Computed values

Task: estimate the PBE0 result for zircon-type VYO$_4$.
Answer: calculated band gap E$_g$ 5.36 eV
In experiments on it, the optical gap is 3.78 eV (at an unstated temperature, by optical absorption, on a single crystal).

Q: What does HSE06 give for PtP$_2$Br$_8$ (C2/m)?
A: The calculated band gap E$_g$ is 2.34 eV.

Q: What does r2SCAN give for Ta$_{16}$Sc$_{15}$YO$_{64}$ (C2)?
A: The calculated band gap E$_g$ is 4.67 eV.

Q: What does r2SCAN+rVV10 give for BiAgCa (P6$_3$mc) (remark: without spin-orbit coupling)?
A: The calculated band gap E$_g$ is 0.09 eV.

Task: estimate the GAM result for Al$_4$Ga$_2$N$_3$P$_3$ (P3m1).
Answer: calculated band gap E$_g$ 0.00 eV

Q: What does r2SCAN give for ThCr4Al8 (I4/mmm)?
A: The calculated band gap E$_g$ is 0.00 eV.

Task: estimate the HSE06 result for CuAu2AsS4 (I-42m).
Answer: calculated band gap E$_g$ 0.25 eV

Q: What does B3PW91 give for Hg$_2$Zn$_2$SSe$_3$ (P$\bar{4}$2$_1$m)?
A: The calculated band gap E$_g$ is 1.23 eV.

Task: estimate the HSE06 result for Ra2ZrSnO6 (Fm-3m) (-1% biaxial strain in the (001) plane).
Answer: calculated band gap E$_g$ 5.65 eV

Task: estimate the r2SCAN+rVV10 result for WCoBa$_2$O$_6$ (Fm$\bar{3}$m).
Answer: calculated band gap E$_g$ 1.00 eV
Experiment gives WCoBa2O6 (Fm-3m) an optical gap of 2.32 eV (powder, surface photovoltage at room temperature).

Q: What does HSE06 give for the (010) surface of Hg3Se2Te (Cc) (20.0 Å film)?
A: The calculated band gap E$_g$ is 0.51 eV.

Q: What does HSE06 give for Zn$_2$Rb$_2$F$_7$ (Cmmm)?
A: The calculated band gap E$_g$ is 0.00 eV.

Task: estimate the r2SCAN+rVV10 result for Ca2Au3In5 (Cmc21).
Answer: calculated band gap E$_g$ 0.00 eV

Task: estimate the r2SCAN+rVV10 result for ZnGeN$_2$ (R3m).
Answer: calculated band gap E$_g$ 0.00 eV
In experiments on ZnGeN2 (orthorhombic, Pna21), the band gap is 3.3 eV.

Task: estimate the HSE06 result for PdP$_2$ (C2/c) (uniaxial strain ∥ [001]: -2.4%).
Answer: calculated band gap E$_g$ 1.08 eV
Measurements on unstrained PdP2 (C2/c) find a band gap of 0.65 eV.

Task: estimate the r2SCAN+rVV10 result for Fr5I2Cl3 (C2/m).
Answer: calculated band gap E$_g$ 4.15 eV